First-principles data

Pt₅AuSi (P4/mmm, no. 123)
functional: r²SCAN
11 component of the elastic stiffness tensor in Voigt notation: 292 GPa
12 component of the elastic stiffness tensor in Voigt notation: 230 GPa
13 component of the elastic stiffness tensor in Voigt notation: 180 GPa
33 component of the elastic stiffness tensor in Voigt notation: 295 GPa
44 component of the elastic stiffness tensor in Voigt notation: 49.2 GPa
66 component of the elastic stiffness tensor in Voigt notation: 126 GPa

RbNaF₂ (P4/nmm, no. 129)
functional: r²SCAN
distance to the convex hull: 46 meV/atom
atomization energy per atom: 3.76 eV/atom
ρ: 3.40 g/cm^3

Ba₃Sc₂O₅Se (P4/mmm, no. 123), at 600 kelvin
functional: r²SCAN
median phonon group velocity (heat-carrying modes, minimum-κ direction): 1.8 km/s
median τ_ph (heat carriers, lowest-κ direction): 7.0 ps

Mg₂In₃Sn₄ (C2/m, no. 12)
functional: r²SCAN
volume-normalized absorption cross section of a small nanosphere in water (400–700 nm): 7.6 μm²/μm³
volume-normalized absorption cross section of a small nanosphere in water (700–1350 nm): 2.3 μm²/μm³

Te₂O₅(001) covered by InGaN₂(110) [wurtzite (10-10)]
functional: r2SCAN+rVV10
ideal work of separation: 1.18 J/m^2
closest atomic contact across the interface: 1.91 Å
dipole-induced potential shift at the interface: -1.08 eV

Mg₆PdSb₂ (P6̄2m, no. 189)
functional: r²SCAN
⟨V_Bader⟩(Mg): 7.6 Å³
⟨V_Bader⟩(Pd): 51.0 Å³
⟨V_Bader⟩(Sb): 50.5 Å³

Sr₂BiAs₂ (P4/mbm, no. 127)
functional: r2SCAN+rVV10
magnitude of the Bi quadrupole coupling constant: 671 MHz
highest zero-field quadrupole resonance frequency of the Bi nuclei: 112 MHz
V_zz at the As nucleus: 19.8 ×10²¹ V/m²
asymmetry parameter of the electric field gradient at As: 0.07
magnitude of the As quadrupole coupling constant: 149 MHz
highest zero-field quadrupole resonance frequency of the As nuclei: 74.4 MHz

K3NpCl7 (Cm)
functional: r2SCAN+U
V/N: 32.4 Å^3/atom

NiAu₂GeO₄ (P2/m, no. 10)
functional: r2SCAN+U
bandgap pressure coefficient α_P: 7.9 meV/GPa
calculated derivative of the band gap with respect to ln V: -1.32 eV
calculated volume deformation potential of the minimum direct band gap: -2.43 eV
d ln μ/d ln V of the magnetic moment μ: 0.01
bulk modulus: 168 GPa

Zr₂Pt₂Au (P4/mbm, no. 127)
functional: r²SCAN
imaginary part of the interband dielectric function at 3 eV: 15
imaginary part of the interband dielectric function at 5 eV: 9.4

Cr₄ZnC₂P (P6̄m2, no. 187)
functional: r²SCAN
V_zz at the Zn nucleus: -10.4 ×10²¹ V/m²
asymmetry parameter of the electric field gradient at Zn: 0.00
magnitude of the Zn quadrupole coupling constant: 30.6 MHz
highest zero-field quadrupole resonance frequency of the Zn nuclei: 9.19 MHz
V_zz at the C nucleus: 0.39 ×10²¹ V/m²
asymmetry parameter of the electric field gradient at C: 0.00

SrSeO3 (P21/c), F on O's site, site 4e at 0.1 0.66 0.6, in the growth that favours it most
functional: r2SCAN+rVV10 with HSE06 band edges
defect formation energy ΔH_D,q (q = +1, E_F = E_V): -0.97 eV
defect formation energy ΔH_D,q (q = -1, E_F = E_V): 4.38 eV

C4H9NaO7 (P-1)
functional: r2SCAN+rVV10
distance to the convex hull: 103 meV/atom
atomization energy per atom: 4.45 eV/atom
ρ: 1.68 g/cm^3

Na₃Sr₃SbAs₂ (P6̄2m, no. 189)
functional: r2SCAN+rVV10
Bader partial charge averaged over Na sites: 0.77 e
Bader partial charge averaged over Sr sites: 1.38 e
Bader partial charge averaged over Sb sites: -2.17 e
Bader partial charge averaged over As sites: -2.13 e

Tl₂CuI₂F₂ (P1̄, no. 2)
functional: HSE06
max abs(m) in Cu atomic spheres: 0.67 Bohr magnetons

SrMg₂P₂O₈ (P3̄, no. 147)
functional: MACE-MPA-0 (machine-learned potential)
V/N: 14.8 Å^3/atom

Cs2LiMgAsTe (P21/m), (001) surface
functional: band alignment in G0W0 (on r2SCAN's bands)
surface quasiparticle ionisation energy (IE) from G_0W_0: 2.64 eV
surface one-shot GW electron affinity at the most stable facet: -0.12 eV

D019 ZrNi₃, interstitial Ni (Niᵢ) diffusion, path: the easiest that leads in all three directions
functional: r2SCAN on a learned potential's paths
energy barrier for 3D migration: 0.39 eV

TiTaNi (Fmmm)
functional: r²SCAN
bulk modulus: 180 GPa

a-Hf–Ba–Ti–O (18.5 at.% Hf, 15.4 at.% Ba, 4.6 at.% Ti and 61.5 at.% O)
functional: r2SCAN+rVV10
remark: a learned potential made the glass; this method failed its lab check; its conductivities tend to be low
Allen-Feldman thermal conductivity at 600 K: 0.647 W m⁻¹ K⁻¹

c-Na₃SbS₄
functional: r²SCAN
V/N: 23.1 Å^3/atom
experimental value: Na3SbS4 (P-421c): volume 23.39 Å³/atom (diffraction)

La₄Cu₄O₄Se₃S (P4mm, no. 99)
functional: r²SCAN
r.m.s. amplitude of thermal vibration of La along the c-axis at T = 298 K: 0.082 Å
u_rms,⊥c(La, 298 K): 0.072 Å
r.m.s. amplitude of thermal vibration of Cu along the c-axis at T = 298 K: 0.135 Å
u_rms,⊥c(Cu, 298 K): 0.149 Å
r.m.s. amplitude of thermal vibration of O along the c-axis at T = 298 K: 0.096 Å
u_rms,⊥c(O, 298 K): 0.078 Å

AgAsSe₂ (R3̄m, no. 166)
functional: HSEsol
calculated E_g^dir: 1.17 eV
experimental value: AgAsSe2 (rocksalt (B1), Fm-3m): band gap 0.9 eV

fluorite-type SnO2 (Fm-3m)
functional: HSE06
remark: doubtful: two programs disagree under PBEsol
calculated band gap: 1.80 eV
experimental value: SnO2 (rutile, P42/mnm): band gap 3.7 eV (0 K)

WSi₂(001) covered by TiN(100)
functional: r2SCAN+rVV10
ideal work of separation: 1.62 J/m^2
closest atomic contact across the interface: 1.83 Å
junction contact potential: -1.80 eV

CsRbZn₂Sb₂ (P3̄m1, no. 164)
functional: r2SCAN+rVV10
magnitude of the Rb quadrupole coupling constant: 9.67 MHz
highest zero-field quadrupole resonance frequency of the Rb nuclei: 4.84 MHz
V_zz at the Zn nucleus: 11.3 ×10²¹ V/m²
asymmetry parameter of the electric field gradient at Zn: 0.00
magnitude of the Zn quadrupole coupling constant: 33.3 MHz
highest zero-field quadrupole resonance frequency of the Zn nuclei: 9.98 MHz

MgSbO₂Br (P2₁/m, no. 11)
functional: r2SCAN+rVV10
⟨V_Bader⟩(Mg): 5.4 Å³
⟨V_Bader⟩(Sb): 18.9 Å³
⟨V_Bader⟩(O): 14.7 Å³
⟨V_Bader⟩(Br): 33.4 Å³

Ga₄GeSb₂Te (I4̄2m, no. 121)
functional: r2SCAN+rVV10 and r2SCAN
centre of the most intense infrared absorption band: 220 cm⁻¹
IR intensity of the most intense mode: 282 km/mol
total infrared intensity: 921 km/mol
highest longitudinal-optic (LO) polar mode frequency: 278 cm⁻¹

orthorhombic LaS₂, point defect As_{S}, 4c (0.39, 0.25, 0.14)
functional: HSE06
E(+/-) - E_VBM: 0.45 eV
E_CBM - E(+/-): 0.85 eV

Pd3Pt2In (P21/m)
functional: r²SCAN
bare Drude plasma energy: 4.42 eV
smallest principal value of unscreened ħω_p: 4.14 eV
localized surface plasmon resonance quality factor −ε_1/ε_2 at 633 nm: 0.59
solar absorptance of an opaque sample: 31 %
visible light transmittance of a 10 nm film: 24 %
hyperbolic window width: 0.00 eV

Ga₂TeS₂ (Cc, no. 9), point defect Va_{Te}, at the chemical potential limit most favorable to the defect
functional: r2SCAN+rVV10 with HSE06 band edges
remark: further charges may be stable
defect formation energy ΔH_D,q (q = -4, E_F = E_V): 11.13 eV

CsCuPuCl₆ (C2, no. 5)
functional: HSE06
calculated E_g^dir: 1.27 eV